Calculated properties

Calculations on IrSeBr (space group Pmmn) (at 2 GPa) with BEEF-vdW yield a volume of 24 Å³/atom.
With r2SCAN meta-GGA, we obtain for LaSc3InN5 (space group P1) a volume of 13 Å³/atom.
Calculations on NiPtCuAl5 (space group P4mm) with PET-OMat-S (machine-learned potential) yield a volume of 14 Å³/atom.
Calculations on Cs2ZrW3O12 (space group C2) with r2SCAN meta-GGA yield a volume of 16 Å³/atom.
With EAM (force field), we obtain for PtPd6Cu (space group Fm-3m) a volume of 14 Å³/atom.
Calculations on C4Cl3CoO4Si (space group R3) (under 1.5 GPa) with rVV10 yield a volume of 17 Å³/atom.
Calculations on Y2VAsO8 (space group I-4m2) with r2SCAN meta-GGA yield a volume of 13 Å³/atom.
With r2SCAN meta-GGA, we obtain for 1:2 ordered perovskite barium magnesium tantalate a volume of 14 Å³/atom. In the lab, it shows a volume of 13.65 Å³/atom (diffraction).
Calculations on CuFeRu2O6 (space group R3) with r2SCAN+U yield a volume of 10 Å³/atom.
With PET-OMAD-S+D3(BJ) (machine-learned potential), we obtain for InAlPAs (space group P3m1) (+3% uniaxial strain parallel to [1-100]) a volume of 24 Å³/atom.
Calculations on rock-salt gallium(II) telluride (space group Fm-3m) (+0.75% uniaxial strain parallel to [001]) with GGA-PBEsol yield a volume of 24 Å³/atom. When unstrained GaTe (C2/m) is measured, the volume is 29.94 Å³/atom (diffraction).
With PET-OMAD-S (machine-learned potential), we obtain for In (space group Im-3m) a volume of 26 Å³/atom. Measurements on In (I4/mmm) find a volume of 26.14 Å³/atom (diffraction).
With r2SCAN meta-GGA, we obtain for RuNi (space group P-3m1) a volume of 12 Å³/atom.
Calculations on Ba2SrIn2P4 (space group C2/m) with MACE-MPA-0+D3(BJ) (machine-learned potential) yield a volume of 28 Å³/atom.
With GGA-PBEsol, we obtain for Hf3Fe (space group Cmcm) (+2% biaxial strain in the (001) plane) a volume of 19 Å³/atom.
Calculations on YScAg (space group I4mm) with HSEsol yield a volume of 24 Å³/atom.